Calculated properties

non-crystalline Ta2O5-La2O3-ZnO (17.9 mol% La2O3 and 11.3 mol% ZnO, balance Ta2O5) | r2SCAN+rVV10 (remark: a learned potential made the glass; this method failed its lab check; its conductivities tend to be low) | Allen-Feldman thermal conductivity at 100 K 0.353 W/(m K) | Allen-Feldman thermal conductivity at 150 K 0.467 W/(m K) | Allen-Feldman thermal conductivity at 200 K 0.551 W/(m K) | Allen-Feldman thermal conductivity at 250 K 0.612 W/(m K) | Allen-Feldman thermal conductivity at 400 K 0.717 W/(m K) | Allen-Feldman thermal conductivity at 500 K 0.751 W/(m K)
scandium cobalt phosphide (Sc2CoP) in P2_1/m | r²SCAN | unscreened Drude plasma frequency ħω_p 2.24 eV | minimum principal-axis bare plasma energy ħω_p,min 1.25 eV | lowest plasmon excitation energy 16.30 eV | localized surface plasmon resonance quality factor −ε_1/ε_2 at 633 nm 0.01 | solar absorptivity of the opaque material 45 % | T_vis of a 10 nm film 23 %
BaAgScTe3 in P21/m | r2SCAN+rVV10 | F_vib(50 K) 18 meV per atom | F_vib(100 K) 11 meV per atom | F_vib(200 K) -18 meV per atom | F_vib(298 K) -59 meV per atom | F_vib(600 K) -230 meV per atom | F_vib(1000 K) -515 meV per atom
Rb3NiO3 in C2/m | r2SCAN+U | magnetic moment per atom 0.00 Bohr magnetons per atom
Y4BCl6 in Pbam | HSE06 | theoretical bandgap 0.00 eV
Cu6TaNbSe8 in F-43m, Ta on Nb's site, in the growth that favours it most | r2SCAN with HSE06 band edges | defect formation energy of the 0 charge state for E_F at the valence band edge -0.07 eV
calcium platinum nitride (Ca4Pt2N) in I4/mmm | r²SCAN | electronic density of states at the Fermi level N(E_F) 0.46 per eV per atom
SnGe2O6 in Ima2, on the lattice of SnSi2O6 | r²SCAN | lowest Γ-point phonon frequency excluding acoustic modes (imaginary reported as negative) -111.1 cm⁻¹
film of 6H SiC (0001)B on trigonal PtS2 (0001) | r2SCAN+rVV10 | ideal work of separation (W_sep) 0.76 J/m^2 | shortest distance across the interface 2.21 Å | interface dipole -0.09 eV
SrPt2B2C in I4/mmm | r²SCAN | spectral reflectance R(λ) at 450 nm 44 % | spectral reflectance R(λ) at 550 nm 49 % | spectral reflectance R(λ) at 633 nm 50 % | spectral reflectance R(λ) at 650 nm 50 %
C12H14AgN7O3 in C2/c | r2SCAN+rVV10 shifted to the HSE06 gap | refractive index at 589 nm for light polarized at 43° to a 1.66 | index of refraction at 589 nm for light polarized 24° from the c-axis 1.90 | refractive index n along [010] at λ = 589 nm 2.06
AgPO3 in P2_1/c, Sr on the Ag site, in the growth that favours it most | r2SCAN with HSE06 band edges | defect formation energy of the +1 charge state for E_F at the valence band edge -0.14 eV | defect formation energy of the -1 charge state for E_F at the valence band edge 5.76 eV
ZrZn in Pm-3m, (221) surface | r²SCAN | E_surf 1.97 J/m^2
Sb3AsTe6 in P2_1/m, (10-2) face, Te termination above Te and Te | r2SCAN+rVV10 | change in distance of the outermost Te atoms from the slab midplane on relaxation 0.33 Å
intermetallic TiAl3 in P4/mmm | r²SCAN | basal-plane ρλ 9.924 10⁻¹⁶ Ω m² | c-axis resistivity–mean free path product 8.991 10⁻¹⁶ Ω m²
strontium silver vanadium telluride (SrAgVTe3) in P2_1/m, (001) face, 9.4 Å film | mBEEF (remark: doubtful: it includes the strain energy of another functional's geometry) | E_surf 0.25 J/m^2
intermetallic MgTiIrPt in F-43m | r²SCAN | N(E_F) with SOC 0.63 per eV per atom | spin-orbit-corrected cohesive energy E_coh 5.30 eV atom⁻¹
intermetallic Ta7Ir in Pm-3 | r²SCAN | Ta 5d electron count per atom (filled states) 4.0 | occupied Ta 5d band center relative to the Fermi level -2.14 eV | Ir 5d electron count per atom (filled states) 7.8 | occupied Ir 5d band center relative to the Fermi level -3.36 eV
LaAgOSe in P4/nmm | r²SCAN | n-type DOS effective mass 0.31 mₑ | N_c at 300 K 4.3e+18 cm⁻³ | E_CB2 − E_CB1 1.10 eV | m_h* 0.70 mₑ | density of states effective mass of holes 1.6 mₑ | hole effective density of states (Nv) at 300 K 4.9e+19 cm⁻³
strontium manganese palladium antimonide (Sr2MnPd3Sb4) in P-4m2 | r²SCAN | EFG V_zz (Sr) 1.66 ×10²¹ V/m² | Sr-site field-gradient asymmetry parameter 0.17 | Sr quadrupolar coupling constant C_Q (absolute value) 12.2 MHz | max. NQR freq. (Sr) 2.03 MHz | EFG V_zz (Mn) 0.42 ×10²¹ V/m² | Mn-site field-gradient asymmetry parameter 0.00
intermetallic Cs2PdBi2 in Cmcm, (130) face, Cs termination above half a layer of Bi and Cs, from the bulk band edges | r2SCAN+rVV10 | surface electron affinity 1.94 eV
WMoS4 in P-6m2 | LDA | theoretical bandgap 0.74 eV; vs expt.: WMoS4 (alloy, P63/mmc): band gap 1.4 eV (photoluminescence at ambient conditions)
Ta5Si3 on Si(111), with segregated C | r2SCAN with HSE06 band edges (remark: this method failed its lab check) | n-type SBH 0.52 eV | p-type SBH 0.60 eV
CaFe2Si4O12 in C2 | r2SCAN+U | G-modulus 68.2 GPa | modulus of elasticity 172 GPa | transverse contraction ratio 0.26 | volumetric mass density 3.51 g/cm³ | bulk modulus of elasticity 118 GPa | elastic anisotropy (universal index) 0.23
strontium platinum zinc nitride (Sr2PtZnN) in P2_1/m | r²SCAN | Pt 5d electron count per atom (filled states) 9.6 | occupied Pt 5d band center relative to the Fermi level -2.81 eV | Zn 3d electron count per atom (filled states) 9.9 | occupied Zn 3d band center relative to the Fermi level -7.41 eV | N 2p electron count per atom (filled states) 4.7 | occupied N 2p band center relative to the Fermi level -2.29 eV
Mg16HfAl12 in R3m | r²SCAN | N(E_F) with SOC 0.37 per eV per atom | spin-orbit-corrected cohesive energy E_coh 2.67 eV atom⁻¹
CaFeSi2O6 in C2/c | BLYP | theoretical bandgap 0.21 eV
magnesium beryllium sulfide (MgBeS2) in I-42d | r²SCAN | F_vib(50 K) 59 meV per atom | F_vib(100 K) 57 meV per atom | F_vib(200 K) 48 meV per atom | F_vib(298 K) 31 meV per atom | F_vib(600 K) -58 meV per atom | F_vib(1000 K) -234 meV per atom
barium samarium platinum oxide (BaSm2PtO5) in P4/mbm, Pm on the Sm site, in the growth that favours it most | r2SCAN with HSE06 band edges (remark: further charges may be stable) | formation energy with the Fermi level at midgap -0.08 eV
lanthanum gallium selenide (La5GaSe8) in I-4 | r2SCAN+rVV10 shifted to the HSE06 gap | theoretical optical absorption onset relative to E_g 0.67 eV | threshold energy for direct absorption of 10 per micrometer 2.84 eV | α at 589 nm (direct transitions only) 0.00 per μm | maximum theoretical PV efficiency for a 0.5-micrometer-thick absorber (direct absorption only) 11.4 %
lanthanum magnesium tantalum nitride (LaMg2TaN4) in Pmn2_1 | r²SCAN | average LO phonon energy 66 meV
intermetallic Pd3Ag in Cmmm | r²SCAN | σ_abs/V for a small spherical nanoparticle in water at λ = 400–700 nm 20 μm²/μm³ | σ_abs/V for a small spherical nanoparticle in water at λ = 700–1350 nm 4.1 μm²/μm³